hexagonal W2N3H (space group P63/mmc, no. 194); rev-vdW-DF2; V/N: 9 Å^3/atom
MnF2 (space group Fm-3m); DFT-r2SCAN; largest atomic magnetic moment: 4.37 μB; volume magnetization μ0M: 0.00 T; min(E_non-FM) − EFM: -13 meV per magnetic atom [measured: MnF2 (P42/mnm): ordered moment = 5.12 μB (for Mn, neutron powder diffraction)]
behierite (TaBO4); DFT-r2SCAN; εs: 14
orthorhombic Sn3GeTeS3 (space group Pmn21, no. 31); DFT-r2SCAN; magnetic moment per atom: 0.0 μB/atom
triclinic silver cadmium vanadium oxide (AgCdVO4) (space group P1, no. 1); DFT-r2SCAN; theoretical minimum vertical gap between the valence and conduction bands: 2.22 eV
hexagonal Lu-Pd-Cd compound LuPdCd (space group P-62m, no. 189); PBEsol with the coupling to phonons; γ: 8.33 mJ/(mol K²)
triclinic HgMgPO4 (space group P-1, no. 2); DFT-r2SCAN; theoretical minimum vertical gap between the valence and conduction bands: 3.51 eV
cubic palladium telluride (PdTe2) (space group Pa-3, no. 205); DFT-PBEsol; V/N: 24 Å^3/atom [measured: PdTe2 (P-3m1): volume = 23.90 Å³/atom (113 K, diffraction)]
Ba (space group Im-3m), -1.2% uniaxial strain along [111]; DFT-PBEsol; room-temperature resistivity: 30 μΩ-cm [measured: unstrained Ba (bcc, Im-3m): resistivity = 34 μΩ cm (300 K)]
monoclinic sodium iron tungsten oxide (NaFeW2O8) (space group P2/c, no. 13); r²SCAN+U; theoretical density: 6.76 g/cc; energy relative to the most stable decomposition products: -15 meV/atom
orthorhombic barium nickel oxide (BaNiO2) (space group Ima2, no. 46); r²SCAN+U; energy relative to the most stable decomposition products: 180 meV/atom
hexagonal Dy-Hg-Sn compound DyHgSn (space group P63/mmc, no. 194); DFT-r2SCAN; theoretical density: 10.38 g/cc; density of states at the Fermi energy: 0.119 per eV per atom
monoclinic TcSb2O5 (space group C2/m, no. 12); DFT-r2SCAN; largest atomic magnetic moment: 1.05 μB; volume magnetization μ0M: 0.00 T; min(E_non-FM) − EFM: -205 meV per magnetic atom
tetragonal rubidium nitride (RbN3) (space group P4/mmm, no. 123); DFT-HSE06; theoretical minimum vertical gap between the valence and conduction bands: 5.04 eV
trigonal Co-Ni-Al compound CoNi2Al3 (space group P-3m1, no. 164); DFT-PBEsol; D(E) averaged from about 0.4 eV below to about 0.4 eV above EF: 0.580 states/eV per atom
orthorhombic barium thorium selenide (BaTh2Se6) (space group Immm, no. 71); r²SCAN+rVV10; theoretical density: 6.95 g/cc; energy relative to the most stable decomposition products: 68 meV/atom; cohesion energy: 5.35 eV per atom; density of states at the Fermi energy: 0.14 per eV per atom
P-doped CdTe (10^16.8 cm⁻³) grown at 485 °C with an anion share of 0.42; HSE (33% exact exchange) defect energies in mass action; log₁₀ of the free-hole density nh in cm⁻³: 16.77; log10 of the solid solubility limit in atoms/cm³: 16.49; thermodynamic supersaturation: 0.0929 eV
tetragonal technetium aluminum silicide (TcAlSi) (space group P4/nmm, no. 129); DFT-r2SCAN; theoretical density: 6.33 g/cc; energy relative to the most stable decomposition products: -127 meV/atom; cohesion energy: 5.52 eV per atom
rhombohedral GeBiSbTe4 (space group R3m, no. 160); DFT (LDA) (remark: doubtful: the gap is so narrow that the bands may be inverted); direction-averaged hole mass mh (harmonic mean): 0.031 m_e
monoclinic cesium gold selenide (Cs3Au3Se4) (space group C2/m, no. 12); r²SCAN+rVV10; magnetic moment per atom: 0.0 μB/atom
CaNi4In (space group F-43m), no spin; DFT-r2SCAN; theoretical density: 7.63 g/cc; cohesion energy: 4.02 eV per atom; density of states at the Fermi energy: 0.677 per eV per atom
rhombohedral BiBa2SbO6; DFT-r2SCAN; V/N: 16 Å^3/atom [measured: volume = 15.66 Å³/atom (diffraction)]
rhombohedral lithium aluminum carbide (LiAlC) (space group R-3m, no. 166); r²SCAN+rVV10; theoretical density: 2.48 g/cc; energy relative to the most stable decomposition products: 8 meV/atom; cohesion energy: 4.59 eV per atom
hexagonal rubidium lutetium iodide (RbLuI3) (space group P63/mmc, no. 194); r²SCAN+rVV10; formation energy from the elements: -1.4 eV per atom
KTaN2 (space group P63/mmc); r²SCAN+rVV10; V/N: 14 Å^3/atom
trigonal tantalum sulfide (TaS2) (space group P-3m1, no. 164); DFT-PBE; theoretical density: 6.11 g/cc; energy relative to the most stable decomposition products: 21 meV/atom; cohesion energy: 5.79 eV per atom; density of states at the Fermi energy: 0.50 per eV per atom [measured: density = 7.16 g/cm³ (1s, x-ray); TaS2 (phase not stated): cohesive energy = 5.87 eV per atom]
trigonal PbMoCSn (space group P3m1, no. 156); rev-vdW-DF2; D(E) averaged from about 0.4 eV below to about 0.4 eV above EF: 0.752 states/eV per atom
monoclinic BeS2C2N2 (space group C2, no. 5); DFT (LDA); formation energy from the elements: -0.1 eV per atom
tetragonal barium magnesium germanide (Ba3Mg8Ge6) (space group I4/mmm, no. 139); DFT-r2SCAN; theoretical density: 4.07 g/cc; energy relative to the most stable decomposition products: 4 meV/atom; cohesion energy: 3.05 eV per atom; density of states at the Fermi energy: 0.05 per eV per atom
monoclinic B2PN (space group Cm, no. 8); DFT-PBEsol (remark: doubtful); mean electronic dielectric constant ε∞: 8.403; isotropically averaged refractive index n(λ → ∞): 2.899
ScAlN2 (space group P3m1); DFT-PBE; V/N: 13 Å^3/atom
cubic ZnTe; DFT (LDA); modulus of rigidity (Hill average): 26.36 GPa; E_Hill: 68.31 GPa; elastic stiffness constant C11: 78.71 GPa; elastic stiffness constant C12: 44.35 GPa; elastic stiffness constant C44: 35.12 GPa; maximum phonon frequency at Γ (simulation cell): 190.4 cm⁻¹ [measured: shear modulus = 23.4 GPa, Young's modulus = 60 GPa (polycrystal, 298 K), C11 = 71.3 GPa (cubic), C12 = 40.9 GPa (cubic), C44 = 31.2 GPa (cubic)]